DFT results

| crystal | space group | functional | result | experiment |
|---|---|---|---|---|
| MnNi | P4/mmm | PBE0 | Mn spin moment 3.99 μB; Ni spin moment 1.11 μB | MnNi (CuAu (L1_0) type, P4/mmm): ordered moment 4 μB (for Mn, 77 K, neutron diffraction) |
| hexagonal Mn5Si3 | P6_3/mcm, No. 193 | revPBE+D3 | Mn spin moment 1.71 μB | ordered moment 2.3 μB (for Mn, the largest of the sites' moments) |
| CuMnO2 | C2/m, No. 12 | r2SCAN0 | Mn spin moment 3.36 μB | ordered moment 3.03 μB (for Mn, roughly, at 4 K, by neutron diffraction, on a powder) |
| B4Mn3 | Immm, No. 71 | BEEF-vdW | Mn spin moment 1.83 μB | ordered moment 2.92 μB (for Mn, the larger of two Mn sites' saturated moments, by neutron diffraction) |